First-principles data

Compound & Symmetry & Case & Theory & Result & measured \\
\hline
cerium vanadium tungsten nitride (Ce$_2$VWN$_6$) & P2$_1$/c & - & r2SCAN & resistivity times mean free path along worst axis 22.2 ×10⁻¹⁶ Ω m² & - \\
rubidium sodium indium fluoride (Rb$_2$NaInF$_6$) & I4/m & +3.6% biaxial strain parallel to (110) & HISS+SOC & computed band gap 8.70 eV & - \\
ruthenium iridium zinc germanide (RuIrZnGe) & F$\bar{4}$3m & - & r2SCAN & electrons per atom (filled shells, Ge 4s) 1.4; band centre from the Fermi level (filled shells, Ge 4s) -10.05 eV; electrons per atom (filled shells, Ge 4p) 2.9; band centre from the Fermi level (filled shells, Ge 4p) -4.96 eV & - \\
Ba$_2$VO(PO$_4$)$_2$ (110) & C2/c & terminated by O over O and BaO & r²SCAN+U & filled surface states above valence top 0.30 eV; tensile surface stress averaged over directions -0.2 N/m & - \\
C8H12CuN18O6 & P-1 & - & r²SCAN+rVV10 & electrons per atom (filled shells, Cu 3d) 9.3; band centre from the valence band top (filled shells, Cu 3d) -2.23 eV; electrons per atom (filled shells, C 2p) 2.5; band centre from the valence band top (filled shells, C 2p) -5.50 eV; electrons per atom (filled shells, O 2p) 4.5; band centre from the valence band top (filled shells, O 2p) -3.30 eV & - \\
Sr3CaMn2O5S2 & I-4m2 & - & HSE06 & computed band gap 2.87 eV & - \\
Ba-Cu compound Ba$_2$Cu$_3$ & R$\bar{3}$m & - & r2SCAN & elastic constant (C11) 50.4 GPa; elastic constant (C12) 21.6 GPa; elastic constant (C13) 22.5 GPa; elastic constant (C33) 43.3 GPa; elastic constant (C44) 17.5 GPa; elastic constant (C14) -5.4 GPa & - \\
Ag$_2$Bi$_2$S$_3$Cl$_2$ & P$\bar{1}$ & - & r2SCAN & electron effective mass 0.87 electron masses & - \\
Ge$_2$HfSi$_2$W & P4mm, No. 99 & - & HSE03+SOC & computed band gap 0.00 eV & - \\
Mg$_5$Se$_4$S & Immm & - & G0W0 with spin-orbit coupling & computed band gap 3.56 eV & - \\
Sr-Mg-Zn compound SrMg$_4$Zn & Pmma & - & r2SCAN & quadrupole coupling size (Zn) 4.97 MHz; highest NQR line (Zn) 1.36 MHz & - \\
iridium silicide (Ir$_5$Si) & Cmmm & - & PBEsol & lowest optical phonon at the zone centre (negative if imaginary) 84.84 cm⁻¹ & - \\
SrIrF$_6$·2H$_2$O & P2$_1$/c & - & r2SCAN & volume 11.5 Å³ per atom & volume 11.71 Å³/atom (296 K, diffraction) \\
Ta2NbC2 & C2/c & - & r2SCAN & shear modulus 142 GPa; Young's modulus 359 GPa & - \\
La6CoZnIn2 & R-3 & - & r2SCAN & plasma frequency 1.97 eV; rms Fermi velocity 2.85 ×10⁵ m/s; resistivity times mean free path 39.1 ×10⁻¹⁶ Ω m²; lowest plasma frequency 1.91 eV; highest plasma frequency 2.07 eV; resistivity times mean free path along best axis 34.7 ×10⁻¹⁶ Ω m² & - \\
YNi4Sn2 & I4/mcm & - & r2SCAN & resistivity times mean free path along worst axis 17.9 ×10⁻¹⁶ Ω m² & - \\